| Compound | Symmetry | System | measured | Functional | Remark | Result |
|---|---|---|---|---|---|---|
| P21/m MoTe2(001) on P4/mbm YB4(100) | - | - | - | r²SCAN+rVV10 | - | work per unit area to separate the interface into two free surfaces 0.859 J/m2; closest atomic contact across the interface 2.31 Å; Φ(MoTe2) − Φ(YB4) 0.983 eV |
| SrGa2Si2O8 | P21/c, monoclinic | Mg_Ga, Wyckoff position 4e at (0.43, 0.07, 0.73) | - | r²SCAN with HSE06 band edges | - | transition level ε(0/-) measured from the VBM 2.16 eV; transition level ε(0/-) measured down from the CBM 3.81 eV |
| Ba2RhGe | P21/m, monoclinic | - | - | DFT (r2SCAN) | - | bulk elastic modulus 34 GPa |
| CrRu4Ga2Al | P4/mmm, tetragonal | - | - | DFT (r2SCAN) | - | modulus of rigidity 105 GPa; modulus of elasticity in tension 270 GPa |
| BaTaO3 | Pm-3m, cubic | - | - | DFT (PBEsol) | - | Poisson's ratio ν_H in the Hill approximation 0.283; longitudinal wave velocity of the polycrystalline aggregate 6.061 km/s; polycrystalline transverse sound velocity 3.337 km/s; Debye temperature Θ_D from the average sound velocity 464.9 K |
| Ba3FeRuO8 | R3m | - | - | DFT (PBEsol) | - | formation energy from the elements -2.0 eV per atom |
| ilmenite-type calcium tin oxide | - | under biaxial strain of -2% in the (0001) plane | unstrained CaSnO3 (R-3): volume = 13.29 Å³/atom (diffraction) | rigid-ion Morse (force field) | - | V/N 13 Å³/atom |
| La2MgGeO6 | R-3, rhombohedral | absolute temperature 600 K | - | DFT (r2SCAN) | - | lattice contribution to the thermal conductivity 1.8 W/mK; lattice thermal conductivity κ_l in the absence of isotopic disorder 1.8 W/mK; polycrystalline lattice thermal conductivity (100 nm grain size) 1.7 W/mK; lattice heat diffusivity 0.54 mm²/s; isochoric heat capacity per unit volume 3.30 MJ/(m³ K); anharmonic phonon linewidth as a percentage of phonon frequency (weighted by heat capacity) 6.7 |
| Be(0001)/β-silicon nitride-structured Si3N4(10−10) interface | - | - | - | r²SCAN+rVV10 with HSE06 band edges | - | Schottky barrier height for electrons 3.84 eV |
| Sc2FeSn4Ge2 | I4/mmm, tetragonal | - | - | DFT (r2SCAN) | - | formation energy from the elements -0.1 eV per atom |
| CaNb2O3(PO4)2 | C2/c, monoclinic | positive charge carriers (holes) | - | HSE06 with spin–orbit coupling | - | Seebeck coefficient S at T = 600 K and doping concentration 1e+18 cm⁻³ 739 uV/K; Seebeck coefficient S at T = 600 K and doping concentration 1e+19 cm⁻³ 541 uV/K; Seebeck coefficient S at T = 600 K and doping concentration 1e+20 cm⁻³ 344 uV/K; Seebeck coefficient S at T = 600 K and doping concentration 1e+21 cm⁻³ 158 uV/K |
| ZrO2(001) (P42/nmc) on TaON(100) (P21/c) | - | - | - | r²SCAN+rVV10 | - | work per unit area to separate the interface into two free surfaces 3.09 J/m2; closest atomic contact across the interface 2.03 Å; interface dipole potential -0.714 eV |
| GaAlO2 | R-3m, rhombohedral | - | - | DFT (r2SCAN) | - | net magnetization 0.0 μB per atom |
| Er3Rh7P4 (001) surface | C2/m, monoclinic | - | - | DFT (r2SCAN) | - | surface energy per unit area 1.6 J/m2 |
| Na2InGaS4 | I-4, tetragonal | - | - | r²SCAN+D3(BJ) | - | computed VBM–CBM gap 2.9 eV |
| TaNi3(010) (Pmmn) on LaOF(100) (P4/nmm) | - | - | - | r²SCAN+rVV10 | - | closest atomic contact across the interface 1.94 Å; interface dipole potential 2.51 eV |
| LiSbSiO5 | C2/c | - | - | DFT (r2SCAN) | - | electron occupation of the 2p subshell per oxygen atom 5.2; oxygen 2p band centre (filled states only, valence band top at zero) -2.51 eV |
| Sc3IrGaAl2Ge2 | Amm2, orthorhombic | - | - | DFT (r2SCAN) | - | electron occupation of the 4p subshell per germanium atom 3.2; DOS-weighted average of E − E_F over occupied Ge 4p states -3.51 eV |
| AgGa3As2S2 | P-4m2 | on the lattice of AgGa3As2Se2 | - | hybrid DFT (HSE06) | - | computed lowest direct bandgap 0.921 eV |
| C18H16Cl2N4Pd | P-1, triclinic | at p = 1 GPa | - | EV93 | doubtful | direction-averaged hole mass m_h (harmonic mean) 7.897 m₀ |
| Cs3LaBr6 (100) surface | C2/c, monoclinic | top layer 1.5 Cs (out of 2 Cs), then 2 Br, from the bulk band edges | - | hybrid DFT (HSE06) | - | surface electron affinity (EA) 0.6 eV |
| SrAg5 | F-43m, cubic | - | - | DFT (PBEsol) | - | λ 0.293; electronic mean free path ℓ at 300 K 11.49 nm |
| Pd6SbTe2 | I4mm, tetragonal | at p = 5 GPa | - | DFT (r2SCAN) | - | DOS within ~0.2 eV of E_F 0.506 states/eV per atom |
| TaN(10-10) (P-62m) on ZnGa2O4(111) (Fd-3m) | - | - | - | r²SCAN+rVV10 | this method failed a lab check: work of separation | work per unit area to separate the interface into two free surfaces 3.78 J/m2 |
| Y4Zr3O12 | P-1, triclinic | migration of the oxygen vacancy, ion charge: -2, path: the easiest | - | HSE06 on a learned potential's paths | - | activation energy for migration 0.79 eV |
| LaGaOSe2 (010) surface | Pca21, orthorhombic | top layer Se, then Ga, from the bulk band edges | - | DFT (r2SCAN) | - | VBM depth below vacuum 7.0 eV |
| Fe2Co3Sn | P-3m1, trigonal | - | - | DFT (PBEsol) | - | crystal density 9.210 g/cm^3; mean distance to the closest neighbouring atom 2.426 Å; a 4.086 Å; lattice constant c 10.16 Å; mean Sn-site bond distance (CN = 8) 2.548 Å |
| Ti2Nb2VB6 | Cmmm, orthorhombic | - | - | DFT (r2SCAN) | - | elastic stiffness C44 219 GPa; elastic stiffness C55 246 GPa; elastic stiffness C66 218 GPa |
| non-crystalline Si0.59Zr0.24Ge0.17Ox | - | - | - | r²SCAN+rVV10 | a learned potential made the glass | mass per unit volume 3.089 g/cm^3; modulus of elasticity in tension 66.7 GPa; average cation coordination 4.35; avg. bond length 1.766 Å; energy of formation -2.89 eV per atom |
| Mo3Nb | Cmcm, orthorhombic | - | - | optB86b-vdW | - | DOS within ~0.2 eV of E_F 0.479 states/eV per atom |
| ZnTe(110) (F-43m) on Si3Ge(112) (P-4m2) [diamond structure (110)] | - | - | - | r²SCAN+rVV10 | - | work per unit area to separate the interface into two free surfaces 1.22 J/m2; closest atomic contact across the interface 2.35 Å; interface dipole potential -0.54 eV |
| PbMgSSe | R3m, rhombohedral | ordering with R3m symmetry, 25% of pairs unlike | - | DFT (r2SCAN) | - | electron effective mass 0.60 m₀ |